| formula | space group | theory | relative coherence contribution to the lattice thermal conductivity at 300 K (BTE, r2SCAN) [%] | isotropic average of the lattice thermal conductivity tensor at 300 K (Boltzmann transport, r2SCAN meta-GGA) [W/mK] | κL,max/κL,min at 300 K (r2SCAN, BTE) | 300 K lattice thermal conductivity (LTC) in the lowest-κ direction from r2SCAN Boltzmann transport calculations [W/mK] | mean relative phonon linewidth at 300 K (BTE, r2SCAN) [%] | r2SCAN κph at 300 K for a crystallite size of 50 nm [W/mK] | observed |
|---|---|---|---|---|---|---|---|---|---|
| CaZn2P2 | P-3m1 | Boltzmann equation in r2SCAN | 2 | 6.33 | 1.47 | 4.82 | 2.4 | 3.2 | thermal conductivity 3.3 W/(m K) (295 K, experimental lattice thermal conductivity) |